{"formula": "rock-salt BaS", "sg": "Fm3̄m, no. 225", "case": "-2.4% biaxial strain in the (110) plane, other dimensions held", "experiment": "unstrained BaS (Fm-3m): band gap = 3.81 eV (an indirect gap, at an unstated temperature)", "xc": "revTPSS", "calculated band gap [eV]": 2.12}
{"formula": "Ta₂BP (112̄0)", "sg": "R3̄m, no. 166", "case": "6.7 Å film", "xc": "revPBE", "calculated band gap [eV]": 0.00}
{"formula": "brannerite-type ZnV₂O₆", "experiment": "band gap = 2.09 eV (powder, diffuse reflectance)", "xc": "DD-r2SCANH with spin-orbit coupling", "calculated band gap [eV]": 4.00}
{"formula": "LuOCl", "sg": "Pmmn, no. 59", "xc": "DD-r2SCANH with spin-orbit coupling", "calculated band gap [eV]": 8.35}